Simulation summary

With HSE06 hybrid DFT, we obtain for Cs2ScV3F12 (R-3m) a calculated band gap of 0.00 eV.
With TASK, we obtain for cubic K2LiAlH6 (-0.8% biaxial strain in the (001) plane) a calculated band gap of 5.03 eV.
Calculations on Cu2HgHfS3Se (Cm) with HSE06 hybrid DFT yield a calculated band gap of 1.51 eV.
With HSE06+D3, we obtain for ZrTiSnS6 (R3) a calculated band gap of 1.30 eV.
With HSE06 hybrid DFT, we obtain for Y6O6Te2ClF (R3m) a calculated band gap of 1.22 eV.
Calculations on InBF4 (Pnma) with GW (G0W0 from r2SCAN) yield a calculated band gap of 7.61 eV.
Calculations on chalcopyrite-type AgFeS2 with HSE06 hybrid DFT yield a calculated band gap of 1.88 eV. As measured, AgFeS2 (I-42d) has a band gap of 0.88 eV (nanostructure, optical measurements on nanowire ensembles).
With r2SCAN meta-GGA, we obtain for NbPd6Al (P4/mmm) a calculated band gap of 0.00 eV.
Calculations on Ru3Zn2Si (P2/m) with GGA-PBEsol yield a calculated band gap of 0.00 eV.
Calculations on SnPbZn2SeTe3 (Pm) with r2SCAN+rVV10 yield a calculated band gap of 0.39 eV.
Calculations on Cd2RhO4 (Pbam) with HSE06 hybrid DFT yield a calculated band gap of 0.78 eV.
Calculations on In3Al2SbTe6 (C2/m) with SCAN+rVV10 yield a calculated band gap of 0.00 eV.
Calculations on LaIn7Al24P32 (P-43m) with r2SCANh yield a calculated band gap of 2.49 eV.
With r2SCAN+U, we obtain for Cs2PuBr4Cl2 (C2/m) a calculated band gap of 1.42 eV.
With r2SCAN meta-GGA, we obtain for Ir2CuZn (C2/m) a calculated band gap of 0.00 eV.
With HSE06 hybrid DFT, we obtain for SiS2 (I-42d) a calculated band gap of 3.99 eV.
Calculations on ordered In0.75Ga0.25N (Cm) with GW (G0W0 from r2SCAN) yield a calculated band gap of 0.83 eV.
Calculations on a (001)-oriented slab of LaAu (about 9 Å thick, with Ag for the outermost Au) with HSE06 hybrid DFT yield a calculated band gap of 0.00 eV.
Calculations on IrSnTe4 (P2/m) with HSE06 hybrid DFT yield a calculated band gap of 0.00 eV.
Calculations on SrLaCuSi3 (Cmmm) with r2SCAN meta-GGA yield a calculated band gap of 0.00 eV.
With GW (G0W0 from r2SCAN), we obtain for BaTeO3 (P21/m) a calculated band gap of 4.87 eV. Experiment gives it an optical gap of 3.8 eV (from a Tauc plot for direct transitions, at an unstated temperature, by diffuse reflectance, on a powder).
Calculations on MgPdPtSn (F-43m) with HSE06 hybrid DFT yield a calculated band gap of 0.00 eV.
With HSE06 hybrid DFT, we obtain for K5AuPoO2 (P4/mmm) a calculated band gap of 2.28 eV.
Calculations on Sr16Ag2Zr3Ti11O48 (P1) with r2SCANh yield a calculated band gap of 1.19 eV.